First-principles data

## Ca2 La1 O6 Ru1 (Pc)
r2SCAN meta-GGA results
average volume per atom: 13.2 Å³/atom

## Fr6O2IBr (P-6m2)
AM05 results
average volume per atom: 43.1 Å³/atom

## Mg1 O6 Sr5 (C2/m)
r2SCAN meta-GGA results
average volume per atom: 15.9 Å³/atom

## ordered Sr₀.₅Ca₀.₅Se₂ (C2/m)
SevenNet-l3i5 (machine-learned potential) results
average volume per atom: 28.7 Å³/atom

## Ag2Pd3Zn (P4/mmm)
r2SCAN+rVV10 results
average volume per atom: 15.1 Å³/atom

## C₁₃H₁₉N₃O₂ (P2₁)
r2SCAN+rVV10 results
average volume per atom: 8.3 Å³/atom

## spinel cadmium gallate
r2SCAN meta-GGA results
average volume per atom: 11.5 Å³/atom

## Rb4Cd2PbSn (Amm2)
r2SCAN meta-GGA results
average volume per atom: 42.5 Å³/atom

## C7 Ge5 Ti2 (R3m), +2.4% biaxial strain in the (0001) plane
r2SCAN meta-GGA results
average volume per atom: 12.8 Å³/atom

## Al5 Co6 Si1 (Cmmm)
HSEsol results
remark: doubtful
average volume per atom: 10.9 Å³/atom

## BaMnO₃ (barium manganite) (P6̄m2)
r2SCAN+U results
average volume per atom: 13.0 Å³/atom
lab value: BaMnO3 (P63/mmc): volume = 13.03 Å³/atom (diffraction)

## ordered Sn₀.₇₅Ge₀.₂₅O₂ (R3̄)
rev-vdW-DF2 results
average volume per atom: 10.7 Å³/atom

## Zr6Ru5Cu (Immm)
r2SCAN meta-GGA results
average volume per atom: 17.3 Å³/atom

## Mo1 W2 (Cmmm)
AM05 results
average volume per atom: 15.4 Å³/atom

## L21 TmPd₂Sn
OFR2 results
average volume per atom: 18.6 Å³/atom
lab value: volume = 19.14 Å³/atom (diffraction)

## Al3 Cu1 Ni1 Pt1 (Pmm2), at 2.5 GPa
PET-OMat-S (machine-learned potential) results
average volume per atom: 15.9 Å³/atom